DFT results

According to r2SCAN+U, V4BaO9 in P2/c (at 600 kelvin) has a lattice thermal conductivity within one 100 nm grain (a) of 1.2 W/(m K), a lattice thermal conductivity within one 100 nm grain (b) of 2.3 W/(m K) and a lattice thermal conductivity within one 100 nm grain (c) of 2.2 W/(m K). At the r2SCAN level, Pd9Nb2Y in P4/mmm shows a magnetisation of 0.076 T and a spin polarisation at Fermi level of 80 %. At the r2SCAN level, VRbBr3 in P63/mmc shows a lattice constant a of 7.454 Å and a lattice constant c of 6.451 Å. Measurements on it find a = 7.408, c = 6.28 Å (diffraction). At the r2SCAN+rVV10 with HSE06 band edges level, P63mc PbI2(0001) [4H polytype] on I-42d CuInS2(110) shows a valence offset (film less substrate) of -1.12 eV and a conduction offset (film less substrate) of -0.105 eV. At the HSE06 level, ErNaSe2 in R-3m (remark: doubtful) shows a calculated band gap of 2.65 eV. According to r2SCAN, Hf2Zr2Al2C5 in Cm has a density of states within about 0.4 eV of the Fermi level of 0.302 states/eV per atom. According to HSE06, AuRhZr2 in P4/mmm has a density of states within about 0.2 eV of the Fermi level of 0.736 states/eV per atom and a mean Fermi velocity of 5.578 10⁵ m/s. At the r2SCAN+rVV10 level, monolayer MoTe2 on PtTe shows a unrelaxed work of separation of 0.343 J/m², a spacing of 3.58 Å, a work function of the contact of 4.77 eV and a change of vacuum level on adding the sheet of -0.123 eV. At the r2SCAN+rVV10 level, the cubic LiZn(100)/rhombohedral BaSiF6(10-10) interface (remark: this method failed a lab check: work of separation) shows a work of separation of 0.38 J/m². According to r2SCAN, the (010) facet of BaSi6N8 in Imm2 (2 N termination above N, from the bulk band edges) has a surface electron affinity of 2.32 eV. According to r2SCAN, PtIrWV in Pmmm has a bulk modulus of 314 GPa. According to r2SCAN, GdBaSi4N7 in P63mc has a field gradient Vzz (Ba) of -0.07 ×10²¹ V/m², a field gradient's asymmetry (Ba) of 0.00, a quadrupole coupling size (Ba) of 0.401 MHz, a highest NQR line (Ba) of 0.201 MHz, a field gradient Vzz (Gd) of -3.46 ×10²¹ V/m² and a field gradient's asymmetry (Gd) of 0.00. According to HISS, Zn3CoMg2 in R-3m (+1.2% [11-20]/[1-100] shear strain) has a calculated band gap of 0.00 eV. At the r2SCAN level, Ga2Co3Ti in P4/mmm shows a states at the Fermi level of 0.29 per eV per atom. According to r2SCAN with HSE06 band edges, S vacancy in SrYAgS3 in Pnma (site 4c at 0.12 0.25 0.87) (remark: further charges may be stable) has a transition level above valence band (+2/0) of 0.66 eV and a transition level below conduction band (+2/0) of 1.72 eV. At the PET-OMAD-S+D3(BJ) (machine-learned potential) level, InGeBiS in P3m1 shows a bulk modulus of 42 GPa. According to MS-B86bl, neutral interstitial H in Cu7CaO12 in Im-3 (40-atom supercell, elemental reference states) (remark: doubtful: it includes the strain energy of another functional's geometry) has a formation energy of -0.60 eV. According to r2SCAN+rVV10, GaSiTe4 in I-4 has a permittivity at 633 nm (ε1) of 8.4 and a permittivity at 633 nm (ε2) of 1.6. At the HSE06 level, perovskite CoNaF3 shows a volume of 11.9 Å³/atom. In the lab, it shows a volume of 11.83 Å³/atom (293 K, diffraction). At the r2SCAN with HSE06 band edges level, a vacancy on the Al sublattice in Al2GaN3 in Cm (at (0.39, 0, 0.28) on Wyckoff site 2a, growth optimized to form this defect) shows a formation energy with Fermi level in mid gap of 6.63 eV. According to r2SCAN, LuNi5Sn in Pnma has a states at Fermi level with spin-orbit coupling of 0.83 per eV per atom. At the r2SCAN level, amorphous Si73B27 oxynitride with 48% N (remark: a learned potential made the glass) shows a static dielectric constant of 5.115. At the r2SCAN level, ZrNi2Sr2S5 in C2/m (at 300 kelvin) shows a median speed (heat carriers along the best direction) of 1.7 km/s and a median lifetime (heat carriers along the best direction) of 4.6 ps. According to r2SCAN, AlZn2Ti2 in Cmmm has an interband ε2 (0.5 eV) of 55, an interband ε2 (0.75 eV) of 41, an interband ε2 (1 eV) of 35, an interband ε2 (1.25 eV) of 31, an interband ε2 (1.5 eV) of 26 and an interband ε2 (2 eV) of 19.